First-principles data

Crystal & Space group & measured & Theory & Remark & Computed band gap [eV] \\
\hline
tetragonal OsYSr2O6 & P4/mnc, No. 128 & - & HSE06 & - & 2.1 \\
C6H6OS4 & Cc & - & HSE06 & - & 3.7 \\
triclinic TiPtF7 & P-1, No. 2 & - & r²SCAN+rVV10 & - & 1.4 \\
normal spinel magnesium orthostannate & Fd-3m, No. 227 & - & sX-LDA & - & 3.5 \\
cubic PbFeBa2O6 & Fm-3m, No. 225 & - & LDA & not the ground state & 0.0 \\
tetragonal lead hafnate & I4/m, No. 87 & PbHfO3 (perovskite, Pbam): band gap 3.4 eV (optical measurement) & HSE06 & - & 3.4 \\
hexagonal InCuBa & P-6m2, No. 187 & - & LDA & - & 0.0 \\
CdSiN2 & Pna21 & - & HSE06 & - & 2.8 \\